Laboratory data

- YbH2ClO2 (Pnma, Z = 4, 140 K, diffraction): unit-cell volume (measured) 280 Å³
- Na2Mg(CO3)2 (R-3, hexagonal axes, 33 atoms per cell, single crystal, single-crystal X-ray diffraction): unit-cell volume (measured) 347 Å³
- KErTe2 (R-3m, hexagonal axes, 12 atoms per cell, diffraction): unit-cell volume (measured) 409 Å³
- Ca2NH (rocksalt-based, Fd-3m, Z = 16): unit-cell volume (measured) 1040 Å³
- CaMg2Bi2 (Al2CaSi2 type, P-3m1, 5 atoms per cell, X-ray diffraction): unit-cell volume (measured) 149 Å³
- Cd3As2 (α'', tetragonal, P42/nmc, Z = 8, 750 K): unit-cell volume (measured) 1030 Å³
- Nb (Im-3m, 2 atoms per cell, diffraction): unit-cell volume (measured) 36 Å³
- Co2CrAl (L21 full Heusler, Fm-3m, 16 atoms per cell): unit-cell volume (measured) 188 Å³
- LaAs (NaCl type (B1), Fm-3m, Z = 4): unit-cell volume (measured) 230 Å³
- Na2Te (Fm-3m, Z = 4, diffraction): unit-cell volume (measured) 391 Å³
- Ca3SiCl2O4 (P21/c, Z = 4, 298 K, diffraction): unit-cell volume (measured) 663 Å³
- Gd3Fe5O12 (garnet, Ia-3d, Z = 8, X-ray diffraction): unit-cell volume (measured) 1930 Å³
- Co2SiO4 (Pnma, Z = 4, 300 K, diffraction): unit-cell volume (measured) 296 Å³
- As2O3 (cubic, Fd-3m, Z = 16): unit-cell volume (measured) 1360 Å³
- ErNiSn (Pnma, Z = 4, X-ray powder diffraction): unit-cell volume (measured) 237 Å³
- Ba2LiOsO6 (Fm-3m, 40 atoms per cell, time-of-flight neutron powder diffraction): unit-cell volume (measured) 532 Å³
- Rb6C60 (bcc, Im-3, Z = 2, powder, X-ray Rietveld refinement): unit-cell volume (measured) 1540 Å³
- CuInS2 (I-42d, 16 atoms per cell): unit-cell volume (measured) 339 Å³
- RbCeTe2 (R-3m, hexagonal axes, 12 atoms per cell, diffraction): unit-cell volume (measured) 475 Å³
- K5Nb3O3F14 (Pmn21, Z = 4, 223 K, diffraction): unit-cell volume (measured) 1800 Å³
- Sb2S3 (Pnma, Z = 4, diffraction): unit-cell volume (measured) 486 Å³
- CsBrO3 (R3m, hexagonal axes, 15 atoms per cell): unit-cell volume (measured) 302 Å³
- SrAlSiH (P3m1, Z = 1, powder): unit-cell volume (measured) 76 Å³
- Cr3RhN (Pm-3m, 5 atoms per cell): unit-cell volume (measured) 57 Å³